First-principles data

According to HSE06+D3(BJ), C6H14O5 [No. 5] (at 6 GPa) has a computed band gap of 7.8 eV.
At the DFT-r2SCAN level, Gd2Mn3Cu9P7 [No. 174] shows a computed band gap of 0.0 eV.
According to DFT-HSE06, C9H12CuN4O6 [No. 2] has a computed band gap of 4.0 eV.
At the DFT-HSE06 level, InAl2P3 [No. 119] (+1% uniaxial strain along [001]) shows a computed band gap of 2.2 eV.
At the DFT-r2SCAN level, TiAu2Zn6 [C2/m] shows a computed band gap of 0.0 eV.
At the DFT-HSE06 level, Fr2Li2GeO4 [P-1] shows a computed band gap of 4.6 eV.
When SrRu2O6 (P-31m) is measured, the band gap is 0.4 eV (single crystal, 10 K, Ru L3 RIXS). According to DFT-PBEsol, SrRu2O6 [No. 193] has a computed band gap of 0.0 eV.
According to GW (G₀W₀@r²SCAN), AgVO2(SeO3) [No. 57] has a computed band gap of 2.2 eV.
According to WC, GaScAl2N4 [Cm] has a computed band gap of 1.9 eV.
According to HSEsol, brownmillerite Sr2In2O5 [Ima2] has a computed band gap of 2.3 eV.
Experimentally, TiOBr (Pmmn) has a band gap of 1.65 eV. According to r²SCANh, TiOBr [Pmmn] (on the r2SCAN+U+rVV10 structure) has a computed band gap of 1.5 eV.
At the DFT-r2SCAN level, Na2ZnSiO4 [No. 7] shows a computed band gap of 3.9 eV.